{"compound": "BaIrO4", "space_group": "C2/c", "method": "r²SCAN", "maximum local spin moment [μB]": 0.487}
{"compound": "Ba6TeSe5", "space_group": "C2/m", "method": "r2SCAN+rVV10", "mean atomic volume [Å^3/atom]": 37.2}
{"compound": "trigonal Bi1 Ge1 Li1 Te3", "space_group": "#156", "method": "MS2", "mean atomic volume [Å^3/atom]": 27.6}
{"compound": "LaY2Mg3Ir2Pt", "space_group": "Amm2", "method": "r²SCAN", "L* value": 79, "a* coordinate in CIELAB color space": 2, "CIE b*": -1, "chroma in the CIE L*a*b* colour space": 2}
{"compound": "Ba2MgSb2", "space_group": "Cmc21", "method": "r2SCAN and r2SCAN+rVV10", "remark": "signs depend on the cell's orientation", "lattice-mediated part of the Pockels coefficient r33 [pm/V]": -1.86, "lattice-mediated part of the Pockels coefficient r23 [pm/V]": 1.39, "lattice-mediated part of the Pockels coefficient r42 [pm/V]": 0.98, "lattice-mediated part of the Pockels coefficient r13 [pm/V]": 0.54, "lattice-mediated part of the Pockels coefficient r51 [pm/V]": 0.08}
{"compound": "cubic Ag2 Al1 Ti1", "space_group": "#225", "method": "EAM (force field)", "elastic stiffness c11 [GPa]": 99.15, "elastic stiffness c12 [GPa]": 102.6, "elastic stiffness c44 [GPa]": 52.52}
{"compound": "orthorhombic Cu1 Ga4 Mg2 Pd1", "space_group": "#38", "method": "r²SCAN", "Pd 4d orbital occupancy per atom": 9.3, "centroid of the occupied Pd 4d PDOS (E_F = 0) [eV]": -3.98, "Cu 3d orbital occupancy per atom": 9.7, "centroid of the occupied Cu 3d PDOS (E_F = 0) [eV]": -3.81, "Ga 4s orbital occupancy per atom": 1.2, "centroid of the occupied Ga 4s PDOS (E_F = 0) [eV]": -6.65}
{"compound": "tetragonal Ba1 P1 Pt3", "space_group": "#99", "system": "at the lattice parameters of SrPt3P", "method": "HSE06", "calculated bandgap energy [eV]": 0.00}
{"compound": "orthorhombic Ag4 Ga1 Zn2", "space_group": "#65", "method": "r2SCAN+SOC", "density of electronic states g(E) within roughly 0.2 eV on either side of the Fermi level [states/eV per atom]": 0.305}
{"compound": "triclinic Al23 B50", "space_group": "#2", "method": "r²SCAN", "partial DOS of Al 3p states at E_F per eV and Al atom": 0.046, "partial DOS of B 2p states at E_F per eV and B atom": 0.075}
{"compound": "orthorhombic Ba2 Sb1 Sn1 Te5", "space_group": "#36", "method": "HSE06", "calculated bandgap energy [eV]": 0.00}
{"compound": "orthorhombic As4 La5 Te1", "space_group": "#71", "method": "r2SCAN+rVV10", "DOS at the Fermi level (SOC included) [per eV per atom]": 0.23}
{"compound": "bixbyite In2O3", "system": "lead-for-indium substitution (Pb_In), position 24d, fractional coordinates 0.28, 0, 0.25, growth limit with the lowest E_form for this defect", "method": "r2SCAN with HSE06 band edges", "remark": "further charges may be stable", "formation energy for E_F in the middle of the band gap [eV]": -0.32}
{"compound": "Pd8P2S", "space_group": "C2/m", "method": "r²SCAN", "DOS at E_F [per eV per atom]": 0.52}
{"compound": "cubic Mn1 Np1 O6 Ra2", "space_group": "#225", "method": "r2SCAN+U", "convex hull distance ΔE_hull [meV per atom]": 0.0, "crystal density [g/cc]": 8.99}
{"compound": "double perovskite NiMnSc2O6", "system": "transition: Curie", "method": "HSE06 fit to orders", "T_C^MFA (HSE06 total-energy mapping) [K]": 24, "HSE06 Weiss constant from a fit to ordered spin states [K]": 23, "magnon bandwidth W from a fit to HSE06 energies of magnetic configurations [meV]": 11, "spin-wave stiffness D from HSE06 energy mapping [meV Å²]": 3}
{"compound": "rhombohedral K4 O6 Os1", "space_group": "#167", "system": "O 1s photoelectron line", "method": "HSE06", "VBM-referenced binding energy (BE) [eV]": 526.23}
{"compound": "tetragonal Ca4 Pb1 Po5", "space_group": "#139", "method": "r2SCAN+rVV10 shifted to the HSE06 gap", "long-wavelength index of refraction": 3.22, "electronic part of the relative permittivity (ε_el)": 10.3, "RI at 589 nm": 2.70, "long-wavelength birefringence": 0.455, "birefringence (λ = 589 nm)": 0.513, "direct absorption onset at α = 1 μm⁻¹ [eV]": 1.31}
{"compound": "tetragonal Se2 V3", "space_group": "#139", "system": "at the lattice parameters of V3S2", "method": "rVV10", "lowest zone-center optical phonon frequency (negative if imaginary) [1/cm]": 80.69}
{"compound": "wurtzite BeSe", "space_group": "#186", "system": "fluorine-for-selenium substitution (F_Se)", "method": "r2SCAN with HSE06 band edges", "N_unpaired (q = +1)": 0.00, "N_unpaired (q = 0)": 1, "N_unpaired (q = -1)": 0.00}
{"compound": "monoclinic Ge1 O5 Pb3", "space_group": "#4", "method": "r2SCAN, at 300 K with vibrations", "phonon-corrected volume V at 300 K from the r2SCAN meta-GGA [Å^3/atom]": 17.45, "measured": "volume = 16.69 Å³/atom (diffraction)"}
{"compound": "Ta2AuAl3", "space_group": "P63/mmc", "method": "r²SCAN", "L* value": 78, "a* coordinate in CIELAB color space": -1, "CIE b*": 2, "chroma in the CIE L*a*b* colour space": 2}
{"compound": "c-BAs", "method": "r²SCAN", "bulk elastic modulus [GPa]": 141, "measured": "bulk modulus = 148 GPa (zinc blende)"}
{"compound": "triclinic C30H34O2", "space_group": "#2", "method": "r2SCAN+rVV10", "bulk elastic modulus [GPa]": 12}
{"compound": "monoclinic Au2 Pd6 Pt1", "space_group": "#12", "method": "HSE06", "calculated bandgap energy [eV]": 0.00}
{"compound": "CaPtSi", "space_group": "Pnma", "system": "(001) surface, ending in Ca over Pt", "method": "r²SCAN", "directionally averaged tensile surface stress [N/m]": 0.0}
{"compound": "Ag2MgSnSe4", "space_group": "I-4", "method": "r2SCAN and r2SCAN+rVV10", "electronic part of the relative permittivity (ε_el)": 7.35, "vibrational part of the static dielectric constant": 2.47, "index of refraction": 2.71, "linear birefringence": 0.001, "reflectivity below the band gap": 0.213, "electronic contribution to the polarizability [Å³ per formula unit]": 35.0}
{"compound": "monoclinic Np1 Pu1 Rb2 S4", "space_group": "#10", "method": "r2SCAN+rVV10", "formation energy per atom [eV/atom]": -1.95}
{"compound": "tetragonal Au1 Ir1 Zn2", "space_group": "#123", "method": "r²SCAN", "remark": "metallic, and in good metals electrons carry most of the heat", "B/G": 2.82, "P-wave velocity V_P [km s⁻¹]": 4.28, "transverse elastic wave velocity v_t [km s⁻¹]": 2.10, "mean sound velocity v_m [km s⁻¹]": 2.36, "Debye temperature θ_D [K]": 289, "κ_min [W/m·K]": 0.80}
{"compound": "rhombohedral Cu1 Ge1 Sb1 Te1", "space_group": "#160", "system": "+3.6% [0001]/[11-20] shear strain", "method": "PET-OMAD-S (machine-learned potential)", "strain energy per atom [meV per atom]": 2.079, "shear stress [GPa]": 0.679}
{"compound": "monoclinic Al2 Se3", "space_group": "#9", "method": "r2SCAN+rVV10 and r2SCAN", "elastic tensor component C46 [GPa]": -9.6}
{"compound": "monoclinic Ba2 O8 Zr3", "space_group": "#12", "method": "r²SCAN", "Ba 5p orbital occupancy per atom": 5.9, "mean energy of the filled barium 5p states measured from the valence band edge [eV]": -10.03, "Zr 4d orbital occupancy per atom": 1.8, "mean energy of the filled zirconium 4d states measured from the valence band edge [eV]": -2.51, "O 2p orbital occupancy per atom": 5.0, "mean energy of the filled oxygen 2p states measured from the valence band edge [eV]": -1.55}